Calculated properties

crystal	space group	system	functional	remark	result	lab value
SrGaAlSe4	P4/nbm	p-type carriers	r2SCAN with spin–orbit coupling	-	Seebeck coefficient at 300 K and a carrier concentration of 1e+18 cm⁻³ 628 μV/K; Seebeck coefficient at 300 K and a carrier concentration of 1e+19 cm⁻³ 430 μV/K; Seebeck coefficient at 300 K and a carrier concentration of 1e+20 cm⁻³ 234 μV/K; Seebeck coefficient at 300 K and a carrier concentration of 1e+21 cm⁻³ 66 μV/K	-
Na2SrS2	P-3m1	-	PET-MAD-S 1.6 (machine-learned potential)	-	wavenumber of the lowest-lying optical phonon at the Brillouin zone centre (negative if imaginary) 126.4 1/cm; mean phonon thermal conductivity κ_ph at a temperature of 300 K 4.285 W/(m K); in-plane (⊥ c) lattice thermal conductivity at 300 K 4.716 W/(m K); phonon thermal conductivity along the c-axis at 300 K 3.423 W/(m K); orientation-averaged phonon thermal conductivity at 300 K for isotopically pure material 4.298 W/(m K)	-
La2InCu	Fm-3m	-	BEEF-vdW	-	mean density of states in a window of roughly ±0.2 eV centred on E_F 1.119 states/eV per atom; mean magnitude of the group velocity on the Fermi surface 2.382 10⁵ m/s; Voigt–Reuss–Hill shear modulus 14.47 GPa; Young's modulus (Voigt–Reuss–Hill average) 39.40 GPa; single-crystal elastic constant C11 61.42 GPa; single-crystal elastic constant C12 40.19 GPa	-
CaIn2S4	Cccm	-	r2SCAN	-	average net Bader charge per Ca atom 1.59 e; average net Bader charge per In atom 1.34 e; average net Bader charge per S atom -1.07 e	-
ordered PbGe0.25Sn0.75	Amm2	ε_biax = -2.4% in the (010) plane	r2SCAN	-	cell volume per atom 35.8 Å³ per atom	-
Ti8Ni3Pd	P4/mmm	-	r2SCAN	-	hyperbolic bandwidth 0.00 eV; average interband contribution to Im(ε) in the 800–2500 nm range 42	-
SrAl2O4	P21	electrons	r2SCAN with spin–orbit coupling	-	maximum S²σ/τ at 300 K 2.7 ×10¹⁰ W/(m K² s); maximum S²σ/τ at 600 K 7.6 ×10¹⁰ W/(m K² s); maximum S²σ/τ at 900 K 14 ×10¹⁰ W/(m K² s)	-
Cr2RhWO8	Cmmm	-	r2SCAN+U shifted to the HSE06 gap	-	calculated blueshift of the absorption onset from the bandgap 0.02 eV; direct absorption onset at α = 10 μm⁻¹ 1.24 eV; ideal solar cell efficiency for a 0.5 μm thick absorber with direct absorption only 32.4 %	-
MgVP2O7	C2	-	r2SCAN+U	-	maximum spin moment within an atomic sphere 2.27 μ_B	-
LiInAs	P-3m1	-	r2SCAN shifted to the HSE06 gap	-	calculated blueshift of the absorption onset from the bandgap 0.25 eV; direct absorption onset at α = 10 μm⁻¹ 2.03 eV; α_dir(589 nm) 12 per μm; ideal solar cell efficiency for a 0.5 μm thick absorber with direct absorption only 9.9 %	-
Cu2FeGeS4	I-42m	-	r2SCAN	-	C11 110 GPa; C12 74.7 GPa; C13 66.0 GPa; C33 109 GPa; C44 46.6 GPa; C66 53.2 GPa	-
CaY2Au4In	R-3m	-	r2SCAN	-	cell volume per atom 22.0 Å³ per atom	-
ordered Mg0.125Cd0.875Te	F-43m	Cr_Cd defect	the study of a defect in HSE06 (with r2SCAN+rVV10's lattice and size correction)	-	donor level below the CBM (HSE06) 1.62 eV; defect acceptor ionization energy E_A − E_V calculated with HSE06 1.44 eV; deepest defect transition level measured from the nearer of the VBM and CBM (HSE06) 0.32 eV	-
AgMg(SO4)2	P2_1/c	-	r2SCAN	-	cell volume per atom 12.5 Å³ per atom	-
Ba2LaNbO6	C2/m	+2% uniaxial strain parallel to [100]	PBEsol	-	cell volume per atom 15.9 Å³ per atom	unstrained Ba2LaNbO6 (C2/m): volume 15.61 Å³/atom (300 K, diffraction)
ScAl2N3	P-6m2	-	PBEsol	-	wavenumber of the lowest-lying optical phonon at the Brillouin zone centre (negative if imaginary) 156.8 1/cm	-
Ti2NbMo5	P4_2/mmc	-	SOGGA11	doubtful: it includes the strain energy of another functional's geometry	total energy with respect to the I4/mmm-ordered phase -0.930 meV atom⁻¹	-
PbBrI	C2/m	-	rVV10	-	wavenumber of the lowest-lying optical phonon at the Brillouin zone centre (negative if imaginary) 21.23 1/cm	-
Ag2Au4Sb	I4/mmm	-	r2SCAN	-	Ag-site field-gradient asymmetry parameter 0.00; V_zz at the Sb nucleus 12.7 ×10²¹ V/m²; Sb-site field-gradient asymmetry parameter 0.00; Sb NQCC (absolute value) 166 MHz; highest Sb NQR frequency 49.8 MHz	-
MnTi2O4	I4_1/a	(101) facet, top layer a half layer of Ti, then Mn	r2SCAN+U	-	position of filled surface states above the valence band edge 0.11 eV; directionally averaged tensile surface stress 1.3 N/m	-
BaAgSb	P6_3/mmc	V_Sb defect, under the most favorable growth conditions for the defect	r2SCAN+rVV10 with HSE06 band edges	-	formation energy with the Fermi level at midgap 1.63 eV	-
Ge3Ir2Te3	R-3	temperature: 300, bands: hse06, carriers: holes, doping: 19	AMSET without the carriers' screening of phonons (r2SCAN's bands fitted to HSE06's, with spin-orbit coupling)	-	p-type Seebeck coefficient S (10¹⁹ cm⁻³, 300 K, AMSET) 94 μV/K; maximum p-type power factor at 300 K from AMSET 7.8 μW/(cm K²); (S²σ)_max for hole doping along the highest-PF axis (AMSET, T = 300 K) 8.2 μW/(cm K²); p-type power factor anisotropy at 300 K (AMSET, best-axis peak over worst-axis value at the same doping) 1.2; p-type zT_max at 300 K for an assumed κ_lat 0.20	-
Pd13Se2	P-1	-	r2SCAN	-	bulk modulus 139 GPa	-
Ti3ZnAl2	P4/mmm	-	r2SCAN	-	intraband plasma frequency 4.11 eV; rms Fermi velocity ⟨v_F²⟩^(1/2) 4.61 ×10⁵ m/s; ρλ 14.2 ×10⁻¹⁶ Ω m²; lowest Drude plasma frequency 3.20 eV; maximum plasma frequency 4.49 eV; electrical resistivity times electron mean free path (ρ·λ) for transport along the best axis 11.9 ×10⁻¹⁶ Ω m²	-
V2Pd3	I4/mmm	-	r2SCAN	-	R(450 nm) 58 %; R(550 nm) 59 %; R(633 nm) 60 %; R(650 nm) 60 %	-
Ba4SiI3	P2/c	-	r2SCAN+rVV10	-	cell volume per atom 42.6 Å³ per atom	-
Y4ZnS3	R-3m	spin-orbit: if heavy	r2SCAN with the coupling to phonons	-	Sommerfeld coefficient γ (r2SCAN, SOC-corrected where applicable) 14.74 mJ/(mol K²)	-
Mg2IrIn	I-4m2	-	r2SCAN	-	absorptive part of the interband relative permittivity at 3 eV 17; absorptive part of the interband relative permittivity at 5 eV 7.8	-
PtCu3Zn	C2/m	(001) facet, 16.5-Å-thick slab	r2SCAN	-	work function φ 4.21 eV	-
ordered Ga0.5Al0.5Sb	I-42d	-	LDA	-	wavenumber of the lowest-lying optical phonon at the Brillouin zone centre (negative if imaginary) 57.13 1/cm	-
Rb3Pb2NpS6	C2/m	-	r2SCAN+rVV10	-	Np–S nearest-neighbor distance 2.64 Å; Pb–S nearest-neighbor distance 2.95 Å; Rb–S nearest-neighbor distance 3.24 Å	-
SrSc2F8	C2/m	interstitial Sr	r2SCAN with HSE06 band edges	further charges may be stable	(+2/+1) level relative to the valence band maximum 6.96 eV; (+2/+1) level's depth below the conduction band minimum 1.14 eV	-